DFT results

The (11-20) surface of Mn2AuC (R-3m) (4.3 Å film) was studied in DFT-HSE06, where its computed VBM–CBM gap equals 0.00 eV.
Within DFT-r2SCAN, Zr2(PO4)2(SO4) (Cc) is found to have an energy separation between the two highest valence bands of 0.05 eV.
Within DFT-r2SCAN, HoOs2 (P63/mmc) is found to have a DOS at E_F of 1.01 per eV per atom.
Within DFT-r2SCAN, C14 Cr2Ti (P63/mmc, No. 194) is found to have a lattice parameter a of 4.855 Å, a unit cell dimension c of 7.785 Å, a ρ of 6.347 g/cm³, a mean nearest-neighbour distance of 2.519 Å, a shortest Ti nearest-neighbour distance of 2.780 Å and a largest Ti–ligand distance in the first coordination shell of 2.957 Å. Experiment gives it a = 4.942, c = 7.992 Å (powder XRD).
Within r2SCAN+SOC, BaLi2Se4Sn (I-42m, No. 121) is found to have a spin-splitting energy ΔE (VB) of 0.00 meV, a valence-band spin-splitting coefficient α of 0.11 eV Å and a conduction-band spin splitting of 0.00 meV.
Au2Br3IK6 (C2, No. 5) was studied in DFT-r2SCAN, where its lowest zone-centre optic mode frequency (negative when imaginary) equals 33.62 cm-1.
Within DFT-r2SCAN, Ba2PtZn3 (Fmmm, No. 69) is found to have a stiffness coefficient c11 of 50.8 GPa, a stiffness coefficient c12 of 28.0 GPa, a stiffness coefficient c13 of 28.1 GPa, a stiffness coefficient c22 of 65.5 GPa, a stiffness coefficient c23 of 37.6 GPa and a stiffness coefficient c33 of 66.7 GPa.
Within DFT-r2SCAN, SrGa2(SeO3)4 (P-1) is found to have a computed VBM–CBM gap of 4.67 eV.